First-principles data

- Ag2HgGeS4 (I-42m), Al on Ge's site, in the growth that favours it most: r2SCAN with HSE06 band edges (remark: further charges may be stable) E_f(q = +2, E_F = E_VBM) 1.27 eV, E_f(q = +1, E_F = E_VBM) 1.02 eV, E_f(q = -1, E_F = E_VBM) 1.12 eV
- KNaTa2O6 (Amm2), Sn substituting for Ta, 1 in 6: PBEsol (remark: doubtful) total magnetization of the cell 0.435 μB, largest local spin magnetic moment μ_spin 0.037 μB
- ZrRuP (Pnma): r²SCAN max. phonon frequency 396 cm-1, average phonon frequency 218 cm-1, Debye temperature θ_D from the average phonon frequency 417 K, widest phononic band gap 67 cm-1, vibrational energy at 0 K 40.5 meV/atom, c_V(298 K) 0.302 J/g·K [experiment: Debye temperature 454 K (calorimetric, low-temperature specific heat)]
- Au5Sr (F-43m, no. 216): r²SCAN interband part of Im ε(ω) at a photon energy of 3 eV 9.4, interband part of Im ε(ω) at a photon energy of 5 eV 4.4